First-principles data

We ran DFT-HSE06 on a C dopant on an Al site in corundum (Al2O3) and found that its emission width at 300 K (hole capture at charge 0) is 1.09 eV.
When Ag2 Bi1 Na1 O4 (P4/nmm, no. 129) is calculated with DFT-r2SCAN, the quadrupole coupling size (O) is 5.92 MHz and the highest NQR line (O) is 1.60 MHz.
We ran DFT-r2SCAN on Sc3Ni2Si2 (Pbcm) and found that its theoretical band gap is 0.00 eV.
When Cd1 Li1 Np2 O8 (Cmm2, no. 35) is calculated with r2SCAN+U, the electrons per atom (filled shells, O 2p) is 4.5 and the band centre from the valence band top (filled shells, O 2p) is -2.45 eV.
When migration of the Mn interstitial in O1 Zn1 (doubly positive, unpaired electrons: 5) is calculated with DFT-HSE06 (remark: this method missed its lab check), the migration barrier (in all three dimensions) is 0.67 eV.
When holes in CdAlSbSe (R3m) is calculated with HSE06 + SOC, the highest power factor over relaxation time (300 K) is 3.2 ×10¹⁰ W/(m K² s), the highest power factor over relaxation time (600 K) is 10 ×10¹⁰ W/(m K² s) and the highest power factor over relaxation time (900 K) is 20 ×10¹⁰ W/(m K² s).
When Mg3 O5 Zn2 (R-3m, no. 166) ((0001)-plane biaxial strain: +0.8%) is calculated with DFT-PBEsol, the lowest optical phonon at the zone centre (negative if imaginary) is 91.04 cm⁻¹, the mean lattice thermal conductivity at 300 K is 8.576 W/(m K), the lattice thermal conductivity across the c axis at 300 K is 9.987 W/(m K), the lattice thermal conductivity along the c axis at 300 K is 5.752 W/(m K) and the mean lattice thermal conductivity at 300 K with a single isotope of each element is 8.769 W/(m K).
When conduction electrons in Ca2 O4 Pt1 (Pbam, no. 55) is calculated with r2SCAN + SOC, the highest power factor over relaxation time (300 K) is 20 ×10¹⁰ W/(m K² s), the highest power factor over relaxation time (600 K) is 38 ×10¹⁰ W/(m K² s) and the highest power factor over relaxation time (900 K) is 48 ×10¹⁰ W/(m K² s).
We ran SevenNet-0 (machine-learned potential) on a neutral C interstitial in SrAg2Zn (R-3m) (32-atom cell, from the pure elements) and found that its formation energy is 2.59 eV.
When Ca2 Sn3 (P4/mbm, no. 127) is calculated with DFT-r2SCAN, the field gradient Vzz (Ca) is 1.75 ×10²¹ V/m², the field gradient's asymmetry (Ca) is 0.50, the quadrupole coupling size (Ca) is 1.72 MHz and the highest NQR line (Ca) is 0.359 MHz.
We ran DFT (LDA) on Ca1 Si4 Sr1(100) surface (I-4m2, no. 119) (6.5 Å thin film) (remark: doubtful: it includes the strain energy of another functional's geometry) and found that its surface energy is 1.05 J/m².
We ran DFT-HSE06 on Ag2 B2 Mn1 O6 (R-3, no. 148) and found that its sizes of the largest moments within atomic spheres (Mn) is 2.69 μB.
We ran r2SCAN+rVV10 on Mo2 S4 Te2 W1 (P3m1, no. 156) and found that its interband ε2 (0.5 eV) is 0.02, its interband ε2 (0.75 eV) is 0.03, its interband ε2 (1 eV) is 1.2, its interband ε2 (1.25 eV) is 5.2, its interband ε2 (1.5 eV) is 5.9 and its interband ε2 (2 eV) is 8.9.
Experimentally, W (bcc, Im-3m) has a work function of 5.22 eV ((110) face). When the (110) surface of W (Pm-3n) (ending in W over W) is calculated with DFT-r2SCAN, the work function is 4.67 eV.
We ran DFT-HSE06 on H1 K3 Se1 (Pm-3m, no. 221) and found that its theoretical band gap is 3.98 eV.
When a Fe dopant on a Be site in Be1 C1 N2 (I-42d, no. 122) is calculated with r2SCAN with HSE06 band edges, the transition level above valence band (-2/-3) is 4.93 eV and the transition level below conduction band (-2/-3) is 0.87 eV.
When Al2 As2 Cs2 O7 (Imm2, no. 44) is calculated with DFT-r2SCAN, the energy above hull is 0.0 meV/atom, the cohesive energy is 4.94 eV/atom and the density is 3.94 g/cm³.
We ran DFT-r2SCAN on Cs1 N9 Sr1 (C2/c, no. 15) and found that its energy above hull is 36 meV/atom, its cohesive energy is 4.36 eV/atom and its density is 3.15 g/cm³.
When Ge1 Na2 S4 Zn1 (I-4, no. 82) is calculated with DFT-r2SCAN, the net magnetic moment is 0.00 μB per atom.
When Pb2 Rh1 Sc3 Y3 (P-62m, no. 189) is calculated with optPBE-vdW, the volume is 25.7 Å³ per atom.
When B2 Fe6 Ga1 (Immm, no. 71) is calculated with DFT-r2SCAN, the bulk modulus is 188 GPa.
When FeNbSe2 (P21/c) is calculated with r2SCAN+rVV10, the net magnetic moment is 0.00 μB per atom.
We ran DFT-r2SCAN on Al1 Au2 Cu6 (C2/m, no. 12) and found that its volume is 13.5 Å³ per atom.
We ran r2SCAN+rVV10 on Pt3Si(10-1) on Cu15Si4(110) and found that its work of separation is 3.19 J/m², its shortest distance across is 2.35 Å and its contact potential is 0.78 eV.